First-principles data

tetragonal Au2RuTi2 (I4/mmm, tetragonal), no spin; r2SCAN; shear modulus G 44 GPa; tensile modulus 122 GPa
Ge (germanium), +1.5% biaxial strain in the (001) plane, other dimensions held; LAK; strain-induced change in total energy 5.030 meV per atom; average in-plane stress (σxx + σyy)/2 (tensile > 0) 2.103 GPa
t-barium tetrafluorostannate; r²SCAN with independent particles and HSE06's gap, at 589 nm; birefringence Δn at 589 nm for a photon energy below the direct gap 0.081; refractive index at 589 nm (for photon energies below the direct gap) 1.78
orthorhombic NiCuCsF6 (Imma, orthorhombic); r²SCAN+U; current spin polarization along the optimal direction 0.0 %; maximum altermagnetic spin splitting 0.00 eV; mean altermagnetic spin-splitting energy ⟨ΔE⟩ 0.000 eV; energy by which the lowest altermagnetic ordering is favored over its best non-AM competitor -13.5 meV per magnetic atom
wurtzite zinc telluride (P6_3mc, hexagonal), at 3 GPa; LDA; me* 0.18 m₀; vs experiment: ZnTe (F-43m) at ambient pressure: electron mass = 0.13 m_e
cubic ZnO (zinc oxide) (F-43m, cubic), at 5 GPa; PBEsol; lattice constant a 4.503 Å; mass per unit volume 5.920 g cm⁻³; mean nearest-neighbour distance 1.950 Å; shortest Zn nearest-neighbour distance 1.950 Å; maximum first-shell bond length around zinc 1.950 Å; change in cell volume -3.108 %; vs experiment: ZnO (zinc-blende, F-43m) at ambient pressure: a = 4.47 Å; ZnO (zincite, P63mc) at ambient pressure: density = 5.68 g/cm³ (from specific gravity)
hexagonal NiHf2SiP (P6_3/mmc, hexagonal); r2SCAN; mass per unit volume 9.80 g cm⁻³; cohesive energy of the solid 6.16 eV per atom; density of states at the Fermi level 0.432 per eV per atom
rhombohedral Sn2BiTe4 (R-3m, rhombohedral); PBEsol; mass per unit volume 7.11 g cm⁻³; density of states at the Fermi level 0.41 per eV per atom
orthorhombic UZnRbTe3 (Cmcm, orthorhombic); r2SCAN (remark: the magnetic order is undecided); largest site-resolved magnetic moment 2.84 μB; μ_0M_s 0.16 T; energy change from FM to the most stable non-FM ordering 0.0 meV per magnetic atom
PbMgI4 (P-3m1), (0001) surface, another cut; r²SCAN+rVV10; surface energy 0.1 J m-2
C (Fd-3m), +0.8% uniaxial strain along [001]; PBE+D4; me* 0.40 m₀; vs experiment: unstrained C (diamond, Fd-3m): electron mass = 0.386 m_e (single crystal, conductivity, time-resolved cyclotron resonance)
monoclinic VCrCl4 (C2/c, monoclinic); r²SCAN+U; mass per unit volume 2.92 g cm⁻³; signed distance to the hull of all other phases (positive above) 7 meV per atom
MgScO(BO3) (P21/m); r2SCAN; heat of formation -3.2 eV per atom
trigonal Li2PbF6 (lithium hexafluoroplumbate) (P-31m, trigonal); HSEsol; theoretical Eg 5.7 eV
LiNi5O5F (P4/mmm); r²SCAN+U; largest site-resolved magnetic moment 1.66 μB; μ_0M_s 0.00 T; energy change from FM to the most stable non-FM ordering -102 meV per magnetic atom
anatase TiO2 (I41/amd); revTPSS; heat of formation -3.0 eV per atom; vs experiment: formation enthalpy = -939.7 kJ/mol (anatase, 298 K)
half-Heusler CoZrAs; LDA; lowest optical phonon frequency at Γ (imaginary shown as negative) 227.2 cm^-1
YPt5 (P6/mmm); AM05; theoretical Eg 0.0 eV
orthorhombic PtPdNiFe (Pmmm, orthorhombic); r2SCAN; magnetic moment 1.3 μB/atom
monoclinic Sn2ZrSe6 (C2/m, monoclinic), two-dimensional crystal, 1 layer; PBE+D3(BJ); energy of cleavage 0.4 J m-2
monoclinic NeHg2SbF6 (P2/m, monoclinic); r²SCAN+rVV10; width of the transparency window above the lowest plasmon 1.67 eV; hyperbolic window width ΔE 2.83 eV; chroma √(a*² + b*²) 5; L* colour parameter 65; CIE a* 0.00; b* value 5
rhombohedral Cu2O3 (copper(III) oxide) (R-3c, rhombohedral); PBE; largest site-resolved magnetic moment 0.34 μB; μ_0M_s 0.00 T; magnitude of the spin polarization at the Fermi level 0.0 %; energy change from FM to the most stable non-FM ordering -2 meV per magnetic atom
cubic Cs4SeS4 (P-43m, cubic); r2SCAN (remark: doubtful); mh* (harmonic average over directions) 7.014 m₀
orthorhombic Au3La2Sb (Pmm2, orthorhombic); r2SCAN; mass per unit volume 10.64 g cm⁻³; cohesive energy of the solid 4.41 eV per atom; density of states at the Fermi level 0.45 per eV per atom